{"formula": "Hg2O", "sg": "P21/m", "xc": "rev-vdW-DF2", "atomic volume [Å³/atom]": 23.0}
{"formula": "Ba₅In₅Bi", "sg": "P-6m2", "xc": "r2SCAN", "atomic volume [Å³/atom]": 36.6}
{"formula": "TlCa2SbTe4", "sg": "Cmmm", "xc": "r2SCAN+rVV10", "atomic volume [Å³/atom]": 32.6}
{"formula": "zinc-blende beryllium monosulfide", "sg": "F-43m", "xc": "PBE", "atomic volume [Å³/atom]": 14.5}
{"formula": "Cs2AuBrCl6", "sg": "C2/m", "xc": "r2SCAN+rVV10", "atomic volume [Å³/atom]": 32.6}
{"formula": "NiAs-type NiPb", "xc": "r2SCAN", "atomic volume [Å³/atom]": 18.7}
{"formula": "B₂AsSb", "sg": "R3m", "case": "+4.5% biaxial strain in the (11-20) plane", "xc": "PBEsol", "atomic volume [Å³/atom]": 17.0}
{"formula": "Ra₄BiAsO", "sg": "I4mm", "xc": "r2SCAN", "atomic volume [Å³/atom]": 39.1}
{"formula": "tetragonal lead(II) titanate", "sg": "P4mm", "case": "at 10 GPa", "xc": "PET-OMAD-S (machine-learned potential)", "atomic volume [Å³/atom]": 11.5, "measured": "PbTiO3 (P4mm) at ambient pressure: volume = 12.66 Å³/atom (90 K, diffraction)"}
{"formula": "PtCOI2", "sg": "P-1", "xc": "r2SCAN+D4", "atomic volume [Å³/atom]": 30.0}
{"formula": "Zr₆PbBi", "sg": "F4₁32", "xc": "r2SCAN", "atomic volume [Å³/atom]": 23.0}
{"formula": "CoFe₅O₈", "sg": "P222₁", "xc": "r2SCAN+U", "atomic volume [Å³/atom]": 10.7}